Computed values

* monoclinic ordered Rb0.25K0.75O in C2: HSE calculated least direct gap 4.19 eV
* CsCuF4 in P4/mbm, no spin: r2SCAN+rVV10 calculated least direct gap 1.33 eV
* hexagonal LuAl3C3 in P63/mmc: HSE calculated least direct gap 2.01 eV
* MgZrF6 in Fm-3m: r2SCAN0 calculated least direct gap 10.57 eV, density 3.05 g/cm³, energy above competing phases -3 meV/atom
* LiSrFeAs2 in P3m1: r²SCAN calculated least direct gap 0.45 eV
* trigonal Mg2FeH6 (magnesium iron hydride) in P-3m1: HSE calculated least direct gap 3.56 eV
* RbLuSn2Se6 in P1: r2SCAN+rVV10 calculated least direct gap 1.91 eV
* tetragonal CaRe2O8 (calcium perrhenate) in I-4: HSE calculated least direct gap 5.03 eV
* β-Li3TaO4 in C2/c: HSE calculated least direct gap 6.38 eV, density 5.92 g/cm³, energy above competing phases -21 meV/atom; vs measured: smallest direct gap 4.85 eV (diffuse reflectance)
* tetragonal KCdP in P4/nmm: HSE calculated least direct gap 1.29 eV
* NaVWO6 in P3: r²SCAN calculated least direct gap 3.36 eV
* Na2O2 in P-62m: r²SCAN calculated least direct gap 2.93 eV
* tetragonal Tl3TaS4 in I-42d: HSE calculated least direct gap 3.14 eV; vs measured: Tl3TaS4 (I-43m): band gap 2.6 eV
* stibiotantalite (TaSbO4): HSE calculated least direct gap 4.21 eV; vs measured: band gap 3.7 eV (powder, diffuse reflectance)
* rhombohedral LiRaSeF in R-3m: HSE calculated least direct gap 3.55 eV
* orthorhombic Na3TlO2 in Pnma: r²SCAN calculated least direct gap 2.66 eV
* Li4TiSiO6 in Cm: HSE calculated least direct gap 5.90 eV
* clinocervantite (antimony tetroxide): HSE calculated least direct gap 3.55 eV, calculated band gap with spin-orbit coupling 3.48 eV; vs measured: SbO2 (Pna21): band gap 3.26 eV (powder, UV-vis absorption at room temperature)
* orthorhombic CsAu3S2 in Cmcm: HSE calculated least direct gap 3.17 eV
* orthorhombic CaNH (calcium imide) in Pmmn: HSE calculated least direct gap 2.81 eV
* monoclinic Cd3(OH)6·2H2O in P2/m: r2SCAN+rVV10 calculated least direct gap 2.68 eV
* LiBe2H5 in P2: GGA-PBE calculated least direct gap 4.88 eV
* RaGe2Br6 in R32: HSE calculated least direct gap 1.37 eV
* cubic perovskite RbMgF3 in Pm-3m: HSE calculated least direct gap 9.86 eV
* tetragonal Cd2OS in I-42d: HSE calculated least direct gap 1.32 eV, density 5.57 g/cm³
* orthorhombic PrGaO3 (praseodymium gallate) in Pnma: HSE (remark: 4f levels left out) calculated least direct gap 5.55 eV, calculated band gap with spin-orbit coupling 5.49 eV
* cubic TiF2 (titanium difluoride) in Fm-3m: HSE calculated least direct gap 3.41 eV, density 4.15 g/cm³; vs measured: TiF2 (phase not stated): density 3.79 g/cm³ (powder, 298 K)
* KSnSb in P63mc: r2SCAN+rVV10 calculated least direct gap 0.60 eV
* NaAgIn2S4 in R-3m: r2SCAN+rVV10 calculated least direct gap 1.09 eV
* rhombohedral TlC4N3 (thallium tricyanomethanide) in R-3c: HSE calculated least direct gap 3.97 eV
* double perovskite Cs2AgGaBr6 in Fm-3m: HSEsol calculated least direct gap 1.04 eV, density 5.01 g/cm³, energy above competing phases 63 meV/atom
* BaVO3F in Pnma: HSE calculated least direct gap 4.63 eV